{"compound": "tetragonal barium thorium sulfide (Ba2ThS6)", "space_group": "#141", "method": "r2SCAN+rVV10", "ΔHf [eV per atom]": -1.9}
{"compound": "trigonal indium aluminum gallium nitride (In3AlGa2N6)", "space_group": "#157", "system": "(10-10)-oriented surface, 15.2 Å slab", "method": "PET-OMat-S+D3(BJ) (machine-learned potential)", "surface energy per unit area [J/m²]": 1.5}
{"compound": "tetragonal bismuth scandium oxide (BiScO4)", "space_group": "#109", "method": "HSE06", "theoretical electronic band gap [eV]": 1.4}
{"compound": "tetragonal hafnium titanium oxide (HfTiO4)", "space_group": "#119", "method": "r²SCAN", "ΔHf [eV per atom]": -3.5, "expt.": "HfTiO4 (orthorhombic alpha-PbO2 type, disordered, Pbcn): formation enthalpy = -2034 kJ/mol, or -3.513 eV/atom (powder, 298 K, oxide-melt solution calorimetry with tabulated oxide enthalpies)"}